Calculated properties

formula  space group  case  functional  remark  result  measured
AlB2-type TaB2  -  -  r2SCAN  -  volume 9.1 Å³ per atom  volume = 8.98 Å³/atom (diffraction)
GaGeS  R-3m  -  r2SCAN+D4  -  density-of-states mass of the electrons 0.17 mₑ; electrons' least distance to the next band, among the states near their edge 0.99 eV; electron mass in the lightest direction 0.18 mₑ; electron mass in the heaviest direction 0.19 mₑ; electrons' distance to the next band at their edge 1.06 eV; density-of-states mass of the holes 1.61 mₑ  -
MgIrCuSn  F-43m  -  r2SCAN+rVV10  -  calculated band gap 0.00 eV  -
ordered K0.5Li0.5BeF3  P-1  -  r2SCAN+rVV10  -  volume 17.4 Å³ per atom  -
CaGa2SiO6  C2  -  r2SCAN  -  electron effective mass 0.39 electron masses  -
LaCuO2  Pa-3  -  r2SCAN  -  density 6.55 g/cm³; cohesive energy 5.74 eV/atom  -
Ta2WRu  P4/mmm  -  MACE-MPA-0 (machine-learned potential)  -  bulk modulus 285 GPa  -
KBa2GdTe4  I4/mmm  -  r2SCAN+rVV10  -  magnetic moment 0.00 μB per atom  -
MgSO4  Cmcm  -  PBEsol  doubtful  hole mass (harmonic mean over directions) 2.110 m_e  -
Mg3SbAs  C2/m  -  PET-OMAD-S (machine-learned potential)  doubtful: the cell and its end members may not have kept one structure  energy of mixing from Mg3Sb2 and Mg3As2 in the P-3m1 structure 18.64 meV/atom  -
BaFeO3  C2/c  -  r2SCAN+U  -  largest atomic moment 1.81 μB; magnetisation 0.00 T; lead of parallel spins over the best other order -55 meV per magnetic atom  BaFeO3 (cubic perovskite, Pm-3m): saturation moment per atom = 0.7 μB (powder, in a saturating field, magnetisation)
LiAg7  Fm-3m  -  AM05  -  bulk modulus 99 GPa  -
Mg2MnWO6  R3  -  r2SCAN+U  -  formation energy -2.54 eV per atom  -
CaC6  P6/mmm  -  PBEsol  -  logarithmic mean energy of the phonons that couple 24.4 meV; London penetration depth without defects 46 nm; coherence length without defects 34 nm; spread of the superconducting gap over the Fermi surface 45 %; product of λ and the phonons' mean square energy 4248 meV²; depairing current density without defects 137 MA/cm²  -
Zn2Si2As3P  Fmm2  -  r2SCAN+D4, averaged at 300 K  -  mean hole mass 0.29 mₑ  -
beta′-MgAg  -  -  r2SCAN  -  bulk modulus 71 GPa  bulk modulus = 66 GPa
NbCo2Si2  I4/mmm  -  r2SCAN  -  formation energy -0.48 eV per atom  -
Li3Al2  R-3m  -  r2SCAN with the coupling to phonons  -  Sommerfeld coefficient γ in r2SCAN 2.77 mJ/(mol K²)  -
IrO2F2  I41md  -  r2SCAN  -  volume 13.6 Å³ per atom  -
NbB  Fm-3m  -  r2SCAN  -  calculated band gap 0.00 eV  NbB (Cmcm): band gap = 0 eV (a metal, no gap)
TiVSb  P-3m1  -  PBE  -  density 7.02 g/cm³; cohesive energy 4.64 eV/atom; states at Fermi level 0.88 per eV per atom  -
ordered In0.5Ga0.5P  P3m1  +1.2% uniaxial strain along [0001]  LAK  -  energy relative to the unstrained cell 1.232 meV/atom; uniaxial stress, positive in tension 1.417 GPa  -
Li2Ca2(CO3)3  R3  -  r2SCAN  -  highest zone-centre line's slope with pressure 5.59 cm⁻¹ per GPa; highest zone-centre line's Grüneisen parameter 0.18; highest Raman-active line's slope with pressure 5.59 cm⁻¹ per GPa; least Grüneisen parameter of a zone-centre line above 50 cm⁻¹ -1.33; bulk modulus under hydrostatic pressure 47 GPa  -
ZrSiC2  R3m  -  PET-MAD-S 1.6+D3(BJ) (machine-learned potential)  without LO-TO splitting  highest zone-center phonon 787 cm⁻¹  -